DFT results

Crystal; Symmetry; Case; Theory; Remark; Result; lab value
ordered Mg₀.₅Zn₀.₅O; R-3m, rhombohedral; Mg on the Zn site, under the most favorable growth conditions for the defect; r2SCAN with HSE06 band edges; Its formation energy is below zero at every Fermi level, so either the crystal takes up this defect in bulk, or a competing phase that would limit it isn't listed; formation energy with Fermi level at valence band top (charge 0) -0.32 eV; -
AcSn₃ (0001) surface; P6₃/mmc, hexagonal; -; DFT-r2SCAN; -; surface energy 0.47 J/m²; -
Hf₃CBi; Cmcm, orthorhombic; -; DFT-r2SCAN; -; "permittivity at 633 nm (ε1) 2.2; permittivity at 633 nm (ε2) 17"; -
HgGeTe; P3m1, trigonal; absolute temperature 300 K; r2SCAN+rVV10; "metallic, and in good metals electrons carry most of the heat; the lattice part leaves out scattering by electrons, so may be too high"; "lattice thermal conductivity 1.0 W/(m K); isotopically pure lattice thermal conductivity 1.0 W/(m K); lattice thermal conductivity in 100 nm grains 0.91 W/(m K); lattice thermal diffusivity 0.67 mm²/s; isochoric heat capacity 1.51 MJ/(m³ K); heat capacity weighted anharmonic linewidth percent of frequency 5.9"; -
Mg₂GaSbO₆; R3, rhombohedral; -; DFT-r2SCAN; signs depend on the cell's orientation; "electrons' part of the Pockels coefficient (r13) 0.14 pm/V; electrons' part of the Pockels coefficient (r33) 0.87 pm/V; electrons' part of the Pockels coefficient (r51) 0.14 pm/V; electrons' part of the Pockels coefficient (r11) -0.18 pm/V; electrons' part of the Pockels coefficient (r22) -0.35 pm/V; electrons' part of the Pockels coefficient (r41) 0.00 pm/V"; -
Sr₂OsGa; R3m, rhombohedral; -; DFT-r2SCAN; -; computed band gap 0.00 eV; -
Fddd SrN6(001) on Ima2 Ba2In2O5(100); -; -; r2SCAN+rVV10; -; "shortest distance across 2.28 Å; interface dipole 0.90 eV"; -
MgPt₂In; I4/mmm, tetragonal; +1.5% biaxial strain parallel to (001); DFT-r2SCAN; -; lowest optical phonon at the zone centre (negative if imaginary) 74.68 cm⁻¹; -
Bi₂O₂(TeO₃); Aem2, orthorhombic; -; DFT-HSE06; -; "computed least direct gap 3.61 eV; density 7.63 g/cm³; energy above competing phases -44 meV/atom"; band gap = 3.21 eV, density = 7.78 g/cm³ (smirnite, specific gravity)
GeS₂; I4₁/a, tetragonal; -; DFT-HSE06; -; computed band gap 3.98 eV; GeS2 (phase not stated): band gap = 3.4 eV
Cu(100)–1L-MoTe₂ interface; -; -; r2SCAN+rVV10; -; "unrelaxed work of separation 1.00 J/m²; spacing 2.51 Å; work function of the contact 4.66 eV"; -
Cs₂BaCl₄; I4/mmm, tetragonal; -; DFT-r2SCAN; -; formation energy -2.48 eV per atom; -